Crystal	Symmetry	Case	expt.	Functional	Remark	Calculated band gap [eV]
C6FeFr2MnN6	#225	-	-	r2SCAN	-	3.0
CsLiTe2	#122	-	-	HSE06	-	0.0
BeCrCsTe3	#63	-	-	HSE06	-	0.0
C22H18Cl2N2Pd	#2	-	-	HSE06	-	3.9
BrINa2	#166	-	-	RS-DDH	-	5.4
NbRh2W5	#115	-	-	PBEsol+DMFT	-	0.0
Ca7CuPt2O12	C2	-	-	r2SCAN	-	1.3
Cs6Au3Br2Cl	C2/m	-	-	r2SCAN+rVV10	-	3.2
BaCoPr2S5	#140	-	-	HSE06	4f levels left out	2.3
BiPSTe2	#10	-	-	HSE06+D3(BJ)	-	0.2
copper germanium selenide	#9	-	band gap 0.81 eV (300 K, optical absorption edge)	HSE12s	-	0.6
Ba2CdH6	#139	-	-	TPSSh	-	2.1
Na2O7P2Pb	#2	-	-	GW (G₀W₀@r2SCAN)	-	7.0
CaCo2O12Si4	#5	-	-	r2SCAN+U	-	1.5
Cr2RuSb6	#61	-	-	r2SCAN+rVV10	-	0.0
CaGa2IrPd	#129	-	-	r2SCAN	-	0.0
Sr3As4	Fdd2	-	-	HSE06	-	1.2
RbLi2BiCl6	R-3	-	-	HSE06	-	4.8
Zn0.125Mg0.875TiO3	R-3	random alloy	-	HSE06	-	5.2
CmBr3	#63	-	-	HSE06	-	3.9
Np3Rb3S8V	#166	-	-	HSE06	-	1.2
lanthanum orthoantimonate	#14	-	-	HSE06	-	4.0
T′-phase neodymium cuprate	-	-	-	HSEsol	4f levels left out	2.2
Ga4N5Sc	#119	on the lattice of ScAl4N5	-	HSE06	-	3.4